DFT results

Mn$_2$RuTe$_6$ [P-31m, no. 162] was studied in r²SCAN with spin–orbit coupling, where its magnetocrystalline anisotropy coefficient equals -3.10 MJ/m³ and its magneto-crystalline anisotropy energy E$_{MCA}$ equals -2.2 meV per magnetic atom. Within r²SCAN with spin–orbit coupling, Hf$_2$VZn [P4/mmm, no. 123] is found to have a magnetocrystalline anisotropy coefficient of 5.20 MJ/m³ and a magneto-crystalline anisotropy energy E$_{MCA}$ of 2.4 meV per magnetic atom. Ti$_3$VPt$_{12}$ [P4/mmm, no. 123] was studied in r²SCAN with spin–orbit coupling, where its magnetocrystalline anisotropy coefficient equals 0.0099 MJ/m³, its magneto-crystalline anisotropy energy E$_{MCA}$ equals 0.015 meV per magnetic atom and its spin magnetization equals 0.09 T. Within r²SCAN with spin–orbit coupling, Mn4CoPt15 [P4/mmm] is found to have a magnetocrystalline anisotropy coefficient of 0.60 MJ/m³, a magneto-crystalline anisotropy energy E$_{MCA}$ of 0.22 meV per magnetic atom, a magnetic anisotropy field H$_K$ of 1.8 T, a dimensionless magnetic hardness (κ) of 1.01, a BH_max limit of 147 kJ/m³ and a spin magnetization of 0.86 T. CoMn$_2$S$_4$ [C2/m, no. 12] was studied in r²SCAN with spin–orbit coupling, where its magnetocrystalline anisotropy coefficient equals 0.45 MJ/m³, its magneto-crystalline anisotropy energy E$_{MCA}$ equals 0.11 meV per magnetic atom, its magnetic anisotropy field H$_K$ equals 2.2 T, its dimensionless magnetic hardness (κ) equals 1.48, its BH_max limit equals 51 kJ/m³ and its spin magnetization equals 0.51 T. Ni$_8$Rh [I4/mmm, no. 139] was studied in r²SCAN with spin–orbit coupling, where its magnetocrystalline anisotropy coefficient equals 0.21 MJ/m³, its magnetic anisotropy field H$_K$ equals 0.63 T, its dimensionless magnetic hardness (κ) equals 0.62, its BH_max limit equals 138 kJ/m³ and its spin magnetization equals 0.83 T. In the lab, ScFe2 (P63/mmc) shows a net moment of 0.773 μB/atom (at 4 K, from magnetisation isotherms, on a powder). C14 ScFe$_2$ [P6$_3$/mmc, no. 194] was studied in r²SCAN with spin–orbit coupling, where its magnetocrystalline anisotropy coefficient equals 0.29 MJ/m³, its magneto-crystalline anisotropy energy E$_{MCA}$ equals 0.040 meV per magnetic atom, its magnetic anisotropy field H$_K$ equals 0.81 T, its dimensionless magnetic hardness (κ) equals 0.67, its BH_max limit equals 165 kJ/m³ and its spin magnetization equals 0.91 T. Mg2VCl6 [C2/m] was studied in r²SCAN with spin–orbit coupling, where its magnetocrystalline anisotropy coefficient equals 0.014 MJ/m³ and its magneto-crystalline anisotropy energy E$_{MCA}$ equals 0.017 meV per magnetic atom. Within r²SCAN with spin–orbit coupling, Fe$_2$RuZnN [P4/mmm, no. 123] is found to have a magnetocrystalline anisotropy coefficient of 2.29 MJ/m³ and a magneto-crystalline anisotropy energy E$_{MCA}$ of 0.41 meV per magnetic atom. Within r²SCAN with spin–orbit coupling, ScZrCr$_4$ [I-4m2, no. 119] is found to have a magnetocrystalline anisotropy coefficient of -0.60 MJ/m³ and a magneto-crystalline anisotropy energy E$_{MCA}$ of -0.096 meV per magnetic atom. Within r²SCAN with spin–orbit coupling, La$_2$Fe$_7$ [R-3m, no. 166] is found to have a magnetocrystalline anisotropy coefficient of -1.72 MJ/m³, a magneto-crystalline anisotropy energy E$_{MCA}$ of -0.23 meV per magnetic atom and a spin magnetization of 1.29 T. Within r²SCAN with spin–orbit coupling, PdCrSe$_4$ [C2/m, no. 12] is found to have a magnetocrystalline anisotropy coefficient of 0.65 MJ/m³ and a magneto-crystalline anisotropy energy E$_{MCA}$ of 0.50 meV per magnetic atom. Co$_4$Ni$_{15}$Pd [P4/mmm, no. 123] was studied in r²SCAN with spin–orbit coupling, where its magnetocrystalline anisotropy coefficient equals -1.13 MJ/m³, its magneto-crystalline anisotropy energy E$_{MCA}$ equals -0.081 meV per magnetic atom and its spin magnetization equals 1.04 T. Within r²SCAN with spin–orbit coupling, Rb$_3$MnCl$_5$ [I4/mcm, no. 140] is found to have a magnetocrystalline anisotropy coefficient of -0.0009 MJ/m³. Hf$_3$Co$_2$Ni [Cmmm, no. 65] was studied in r²SCAN with spin–orbit coupling, where its magnetocrystalline anisotropy coefficient equals 0.82 MJ/m³, its magneto-crystalline anisotropy energy E$_{MCA}$ equals 0.24 meV per magnetic atom and its spin magnetization equals 0.07 T. BaCoN$_3$ [Cmcm, no. 63] was studied in r²SCAN with spin–orbit coupling, where its magnetocrystalline anisotropy coefficient equals 0.11 MJ/m³ and its magneto-crystalline anisotropy energy E$_{MCA}$ equals 0.053 meV per magnetic atom.